orthorhombic CaAl₂Se₄ in Cccm
functional: DFT-r2SCAN
volume: 25.4 Å³/atom

monoclinic MnPS₄ in P2₁/m
functional: r²SCAN+rVV10
net moment: 0.67 μB/atom

tetragonal FeS in P4₂/mmc
functional: DFT-r2SCAN
largest atomic moment: 2.98 μB
magnetisation: 0.00 T
lead of parallel spins over the best other order: -432.7 meV per magnetic atom
observed: FeS (hexagonal): ordered moment = 4 μB (for Fe, neutron diffraction)

Tl4V2O7 in P-3m1
functional: r²SCAN+rVV10
density: 7.45 g/cm³
energy above competing phases: -22 meV/atom
cohesive energy: 4.90 eV/atom
observed: Tl4V2O7 (phase not stated): density = 8.21 g/cm³ (292 K)

RbGaCr2O8 in C2/m
functional: DFT-r2SCAN
density: 3.44 g/cm³
energy above competing phases: -34 meV/atom
cohesive energy: 4.74 eV/atom

monoclinic P₂BrCl₇ in P2₁
functional: DFT-r2SCAN
net moment: 0.00 μB/atom

tetragonal TaO(AsO₄) in P4/n
functional: DFT-r2SCAN
net moment: 0.00 μB/atom

hexagonal Sc₂In in P6₃/mmc
functional: DFT-r2SCAN
energy of formation: -0.48 eV/atom

rhombohedral Na₂PtBr₆ in R3̄
functional: r²SCAN+rVV10
energy of formation: -1.00 eV/atom
observed: Na2PtBr6 (phase not stated): formation enthalpy = -221.8 kcal/mol (298 K)

hexagonal BaAuIn in P6̄2m
functional: DFT-PBE
density: 8.25 g/cm³
energy above competing phases: 9 meV/atom
cohesive energy: 3.04 eV/atom
states at Fermi level: 0.66 per eV per atom

half-Heusler ScNiSb
functional: DFT-PBEsol
lowest optical phonon at the zone centre (negative if imaginary): 206.2 cm⁻¹
mean lattice thermal conductivity at 300 K: 15.29 W/(m K)
mean lattice thermal conductivity at 300 K with a single isotope of each element: 15.78 W/(m K)
observed: thermal conductivity = 8.1 W/(m K) (295 K, measured total)

monoclinic ReAuP₄ in C2/m
functional: DFT-r2SCAN
density: 8.18 g/cm³
cohesive energy: 4.31 eV/atom
states at Fermi level: 0.022 per eV per atom

rhombohedral KO₃Br in R3m, (0001) biaxial strain, ε = +2.4%
functional: PET-OMat-S (machine-learned potential)
remark: doubtful: it relaxed to a cell whose proportions differ from the given one's by over 8%
energy relative to the unstrained cell: 2.449 meV/atom
mean in-plane stress, positive in tension: 0.830 GPa

rhombohedral MnFeO₃ in R3
functional: DFT-r2SCAN
density: 5.32 g/cm³
energy above competing phases: 21 meV/atom
cohesive energy: 5.14 eV/atom
observed: MnFeO3 (bixbyite, Ia-3): density = 5.032 g/cm³ (X-ray)

Lu in P63/mmc, -1% uniaxial strain along [0001]
functional: DFT-r2SCAN
resistivity times mean free path, ρλ (in the basal plane): 15.28 10⁻¹⁶ Ω m²
resistivity times mean free path, ρλ (along c): 5.920 10⁻¹⁶ Ω m²
energy relative to the unstrained cell: 0.879 meV/atom
uniaxial stress, positive in tension: -0.921 GPa

trigonal SrGaSiH in P3m1, (0001) biaxial strain, ε = +1%
functional: DFT-PBEsol
bulk modulus: 52 GPa

rock-salt SrS
functional: DFT-PBEsol
volume: 26.7 Å³/atom
observed: volume = 27.27 Å³/atom (diffraction)

cubic YScF₆ in Fm3̄m
functional: DFT-r2SCAN
density: 2.79 g/cm³
energy above competing phases: 53 meV/atom
cohesive energy: 6.00 eV/atom

rhombohedral Al₄P₃As in R3m, -1% [11̄00] uniaxial strain
functional: GFN1-xTB (tight binding)
energy relative to the unstrained cell: 0.641 meV/atom
uniaxial stress, positive in tension: -0.961 GPa

tetragonal Mn₂Ni₄AlGe in P4/mmm
functional: DFT-r2SCAN
density: 7.70 g/cm³
energy above competing phases: 11 meV/atom
cohesive energy: 4.46 eV/atom
states at Fermi level: 0.60 per eV per atom

gasparite-(La) (LaAsO₄)
functional: DFT-r2SCAN
computed band gap: 5.14 eV

hexagonal KCdP in P6₃/mmc
functional: DFT-HSE06
computed band gap: 1.03 eV

cubic AlSb in F4̄3m
functional: DFT-PBEsol
shear modulus (Hill average): 29.19 GPa
Young's modulus (Hill average): 74.20 GPa
elastic constant C11: 80.97 GPa
elastic constant C12: 40.58 GPa
elastic constant C44: 37.36 GPa
observed: shear modulus = 31.9 GPa, Young's modulus = 83 GPa (polycrystal, 298 K), C11 = 89.39 GPa (sphalerite, 300 K, ultrasonic wave propagation), C12 = 44.27 GPa (single crystal, 300 K), C44 = 41.6 GPa (cubic ZnS structure)

cubic HfO₂
functional: DFT-HSE06
energy of formation: -3.56 eV/atom
observed: HfO2 (phase not stated): formation enthalpy = -271.5 kcal/mol (298 K)